{"formula": "NbCoB2 (niobium cobalt boride)", "sg": "Pnma, #62", "xc": "DFT-r2SCAN", "percentage lattice strain Δa/a at 1% volume dilatation": 0.36, "percent change in lattice parameter b per 1% change in volume": 0.31, "linear strain along c (%) per 1% increase in volume": 0.33}
{"formula": "NiPdS4", "sg": "C2/c", "case": "at 600 K", "xc": "r2SCAN+rVV10", "third-order force as a percentage of the second-order force for classical thermal displacements": 24, "Γ_4ph as a percentage of Γ_total for heat-carrying phonons": 17, "coherences' conductivity κ_C as a percentage of total lattice thermal conductivity": 11}
{"formula": "BaRh2GaAs (barium rhodium gallium arsenide)", "sg": "I4mm, #107", "case": "+0.5% isotropic strain within the (100) plane", "xc": "DFT-PBEsol", "lowest ω_opt(Γ) (< 0 if imaginary) [cm-1]": 93.17}
{"formula": "NH4C2HO4", "sg": "P21/c, #14", "xc": "r2SCAN+rVV10", "closest H–N contact distance [Å]": 1.02, "closest H–O contact distance [Å]": 1.03, "closest C–O contact distance [Å]": 1.22}
{"formula": "Y5ZnS4 (yttrium zinc sulfide)", "sg": "I4/m, #87", "xc": "DFT-r2SCAN", "density of states at the Fermi level [per eV per atom]": 0.31}
{"formula": "YHTe", "sg": "P-6m2, #187", "xc": "DFT-r2SCAN", "distance to the convex hull [meV per atom]": 0.0, "atomisation energy per atom [eV atom⁻¹]": 4.25, "calculated density [g/cm3]": 6.14, "spin-orbit-corrected formation energy per atom [eV atom⁻¹]": -1.334}
{"formula": "smithsonite (ZnCO3)", "case": "hole-type charge carriers", "xc": "r2SCAN with spin–orbit coupling", "thermoelectric power at 900 K and a carrier density of 1e+18 cm⁻³ [uV/K]": 842, "thermoelectric power at 900 K and a carrier density of 1e+19 cm⁻³ [uV/K]": 644, "thermoelectric power at 900 K and a carrier density of 1e+20 cm⁻³ [uV/K]": 445, "thermoelectric power at 900 K and a carrier density of 1e+21 cm⁻³ [uV/K]": 248}
{"formula": "CdBeTe2 (cadmium beryllium telluride)", "sg": "I-42d, #122", "xc": "r2SCAN+rVV10", "mean onsite force constant of the cadmium atoms [N/m]": 82, "mean onsite force constant of the beryllium atoms [N/m]": 94, "mean onsite force constant of the tellurium atoms [N/m]": 124}
{"formula": "BaCu2O2(100) (I41/amd) deposited on Zn2PN3(100) (Cmc21)", "xc": "r2SCAN+rVV10", "work per unit area to separate the interface into two free surfaces [J/m^2]": 1.67, "minimum distance across the interface d_min [Å]": 1.87, "interface dipole [eV]": -1.91}
{"formula": "PbCd2Ni2O6", "sg": "C2/m", "xc": "r2SCAN+U", "net magnetization [μ_B/atom]": 0.0}
{"formula": "Zn6Ga8Al", "sg": "P-31m", "xc": "DFT-r2SCAN", "hyperbolic bandwidth [eV]": 0.00, "mean imaginary dielectric constant ε₂ due to interband transitions at wavelengths of 800 to 2500 nm": 61}
{"formula": "AgSbS2", "sg": "Pnma, #62", "case": "at 3 gigapascals", "xc": "GW (G₀W₀@PBEsol)", "calculated smallest valence-to-conduction band gap at the same k-point [eV]": 2.009, "median ħω of optical transitions [eV]": 4.232, "measured": "AgSbS2 (miargyrite, monoclinic, Cc) at ambient pressure: band gap 1.72 eV (powder, diffuse reflectance spectroscopy)"}
{"formula": "BaZnP2O7", "sg": "P-1, #2", "xc": "r2SCAN0", "volume [Å³/atom]": 13, "measured": "volume 13.01 Å³/atom (diffraction)"}
{"formula": "BaZnSi", "sg": "C2/m", "xc": "DFT-r2SCAN", "nearest-neighbour Si–Si distance [Å]": 2.44, "closest Zn–Si contact distance [Å]": 2.76, "closest Ba–Zn contact distance [Å]": 3.19}
{"formula": "Na2Li2SrBi2 intermetallic", "sg": "R-3m, #166", "xc": "HSE06+D3", "calculated E_g^dir [eV]": 1.12, "calculated density [g/cm3]": 5.26, "decomposition energy (negative if stable) [meV per atom]": 36}
{"formula": "Y2Cu3Zn2 intermetallic", "sg": "C2/m, #12", "xc": "DFT-r2SCAN", "C11 [GPa]": 108, "C12 [GPa]": 73.7, "C13 [GPa]": 51.4, "C22 [GPa]": 117, "C23 [GPa]": 73.8, "C33 [GPa]": 143}